- LaNiBC [P4/nmm]: r²SCAN bulk modulus B 141 GPa
- rhombohedral PrNaTe<sub>2</sub> [R-3m], (10-14) surface plane: r²SCAN+rVV10 surface energy σ 0.4 J m⁻²
- rhombohedral tungsten disulfide, under uniaxial strain of -0.5% in the [11-20] direction: r²SCAN+rVV10 strain energy per atom 0.354 meV per atom, applied uniaxial stress (σ > 0 for tension) -1.220 GPa
- cubic Au<sub>3</sub>BaAs<sub>3</sub> [Pm-3n]: r²SCAN+rVV10 bare Drude plasma energy 3.12 eV, lowest plasmon energy 10.60 eV, solar absorptance of an opaque sample 50 %, VLT (10 nm film) 24 %, mean ε2 over 800–2500 nm (interband only, no Drude term) 15
- orthorhombic PuTeO<sub>5</sub> [Pbcm]: r²SCAN+rVV10 depth of the opposite-spin VBM below the overall VBM 0.18 eV, onset of opposite-spin states above the bottom of the conduction band 0.35 eV
- La3Ru2Sn7 [Cmmm]: r²SCAN spectral reflectance R(λ) at 450 nm 48 %, spectral reflectance R(λ) at 550 nm 51 %, spectral reflectance R(λ) at 633 nm 50 %, spectral reflectance R(λ) at 650 nm 50 %
- GeBi<sub>2</sub>Te<sub>4</sub>/BiTeI vdW heterojunction: r²SCAN+rVV10 (remark: unreliable, as it has next to no gap) interlayer binding energy per unit area 12.05 meV/Å^2, interfacial distance 3.645 Å
- rhombohedral In<sub>2</sub>PBi [R3m]: N12 lowest q = 0 optical phonon frequency ν<sub>opt</sub> (minus sign if imaginary) 19.32 cm⁻¹
- rhombohedral In<sub>4</sub>NPAs<sub>2</sub> [R3m]: SevenNet-0 (machine-learned potential) bulk modulus B 55 GPa
- Cu3TaTe2Se2 [Cmm2]: r²SCAN+rVV10 and r²SCAN (remark: signs depend on the cell's orientation) piezoelectric stress coefficient e<sub>15</sub> 0.10 C m⁻², piezoelectric stress coefficient e<sub>24</sub> -0.13 C m⁻², piezoelectric stress coefficient e<sub>31</sub> 0.01 C m⁻², piezoelectric stress coefficient e<sub>32</sub> -0.17 C m⁻², piezoelectric stress coefficient e<sub>33</sub> -0.02 C m⁻²
- monoclinic Rb<sub>4</sub>H<sub>2</sub>BrCl [P2/m]: HSE calculated band gap E<sub>g</sub> 4.4 eV
- orthorhombic Sn<sub>4</sub>O<sub>7</sub>F [Imm2]: r²SCAN, for the best-conducting or the mean polarisation photon energy at which the imaginary part of the interband dielectric function reaches 1 (highest-conductivity polarization or polarization average) 5.21 eV, lowest plasmon energy ħω_p (highest-conductivity or averaged polarization) 1.83 eV
- hexagonal Mn<sub>12</sub>Tm<sub>2</sub>P<sub>7</sub> [P-6]: r²SCAN average partial charge on thulium by Bader partitioning 1.63 e, average partial charge on manganese by Bader partitioning 0.57 e, average partial charge on phosphorus by Bader partitioning -1.45 e
- tetragonal barium zirconate [I4/mcm], +6.75% [110]/[001] shear strain: DD-PBE0 calculated direct band gap 4.738 eV [measured: unstrained BaZrO3 (cubic perovskite, Pm-3m): smallest direct gap 4.89 eV (UV-visible transmittance)]
- TaN [P-6m2], As migration by the vacancy mechanism, WC-type, on N's site, paired with a vacancy of N: r²SCAN 2D migration barrier in the (0 0 1) plane 5.31 eV, maximum saddle-point energy of jumps in which the solute moves 4.69 eV, upper-bound estimate of the three-dimensional migration energy barrier 8.06 eV
- monoclinic Ti<sub>2</sub>CuO<sub>5</sub> [C2/c], 600 K: r²SCAN cubic anharmonic force as a percentage of the harmonic force at classical thermal displacements 22, 100 × τ<sub>4ph</sub>⁻¹/τ<sub>total</sub>⁻¹ for heat-carrying modes 15, wave-like tunneling share of κ<sub>L</sub> in percent 35
- Ca<sub>0.9</sub>Sr<sub>0.1</sub>MoO<sub>4</sub> [I4<sub>1</sub>/a], randomly mixed alloy: r²SCAN enthalpy of formation -2.8 eV atom⁻¹
- monoclinic HfCu<sub>2</sub>Te<sub>3</sub> [P2<sub>1</sub>/m]: r²SCAN hole conductivity effective mass (directional harmonic mean) 0.403 m_0
- orthorhombic tantalum monoboride [Cmcm], mobile electrons: HSE06 + SOC thermoelectric power (TEP) at 600 K with doping of 1e+18 per cubic centimetre -24 μV K⁻¹, thermoelectric power (TEP) at 600 K with doping of 1e+19 per cubic centimetre -24 μV K⁻¹, thermoelectric power (TEP) at 600 K with doping of 1e+20 per cubic centimetre -24 μV K⁻¹, thermoelectric power (TEP) at 600 K with doping of 1e+21 per cubic centimetre -23 μV K⁻¹
- tetragonal PtFeV<sub>2</sub>N [P4/mmm]: r²SCAN volume magnetization μ<sub>0M</sub> 0.17 T, spin polarization ratio at the Fermi level -24 %
- film of α-Ga(111) on cubic BeS(110): r²SCAN+rVV10 (remark: this method failed a lab check: work of separation) work of separation 0.466 J m⁻²
- orthorhombic iron diboride [Pnma]: r²SCAN, from the elastic constants longitudinal elastic wave velocity of the polycrystalline aggregate 10.50 km/s, transverse elastic wave velocity v<sub>t</sub> of the polycrystalline material 6.49 km/s, elastic Debye temperature 1108 K
- cubic Zn<sub>4</sub>P<sub>6</sub>N<sub>12</sub>S [I-43m], (2 1 1) surface plane, top layer a half-occupied layer of N, then 2 P, from the bulk band edges: HSE surface electron affinity χ 1.7 eV
- hexagonal InMgSc [P-62m]: r²SCAN bulk modulus B 62 GPa
- orthorhombic InScS<sub>3</sub> [Cmc2<sub>1</sub>], F at the S position, Wyckoff position 4a (0, 0.06, 0.75): r²SCAN+rVV10 with HSE06 band edges transition level (+1/−1) above E<sub>v</sub> 1.66 eV, transition level (+1/−1) below E<sub>c</sub> 1.01 eV
- hexagonal Sn<sub>2</sub>Pd<sub>6</sub>Sb [P-62m]: r²SCAN plasma energy 4.44 eV, root-mean-square Fermi velocity 7.47 ×10⁵ m/s, resistivity–mean free path product (ρλ) 19.8 ×10⁻¹⁶ Ω m², ω<sub>p</sub>,min 4.38 eV, ħω_p (max) 4.55 eV, product of resistivity and electron mean free path along the most favourable axis 18.9 ×10⁻¹⁶ Ω m²
- Ge2SiO6 [C2/c], holes: r²SCAN + SOC peak relaxation-time-normalized power factor at 300 K 17 ×10¹⁰ W/(m K² s), peak relaxation-time-normalized power factor at 600 K 20 ×10¹⁰ W/(m K² s), peak relaxation-time-normalized power factor at 900 K 21 ×10¹⁰ W/(m K² s)
- orthorhombic GaY<sub>4</sub>As<sub>5</sub> [Imm2]: r²SCAN lowest q = 0 optical phonon frequency ν<sub>opt</sub> (minus sign if imaginary) 28.46 cm⁻¹
- monoclinic SbP<sub>3</sub>O<sub>9</sub> [Cc]: r²SCAN α<sub>e</sub> 5.51, hole–LO-phonon Fröhlich coupling α<sub>h</sub> 12.9, ⟨ħω_LO⟩ 55 meV
- rhombohedral Mo<sub>2</sub>S<sub>3</sub>Se [R3m]: rVV10 enthalpy of formation -0.9 eV atom⁻¹
- triclinic BiAgP<sub>2</sub>S<sub>6</sub> [P-1], P-site vacancy, atomic position 2i: 0.06, 0.39, 0.93: r²SCAN+rVV10 with HSE06 band edges (remark: further charges may be stable) photoluminescence linewidth at 300 K for recombination of a conduction-band electron with the defect in charge state 0 0.45 eV
- monoclinic UAc<sub>2</sub>Tl<sub>3</sub>Te<sub>6</sub> [C2/m]: r²SCAN+rVV10 mean atomic volume 38 Å³/atom